Computed values

| Crystal | Symmetry | measured | Theory | Bulk modulus B [GPa] |
|---|---|---|---|---|
| YTiO3 | Cc, monoclinic | YTiO3 (orthorhombic perovskite (GdFeO3 type), Pnma): bulk modulus = 163 GPa (295 K, synchrotron powder XRD in diamond-anvil cell) | r²SCAN+U | 140 |
| Ba2NdCu3O6 | P4/mmm, tetragonal | - | r2SCAN meta-GGA | 96.3 |
| CsLaP4O12 | P21 | - | r2SCAN meta-GGA | 45.2 |
| NiIrZnSn | F-43m, cubic | - | r2SCAN meta-GGA | 184 |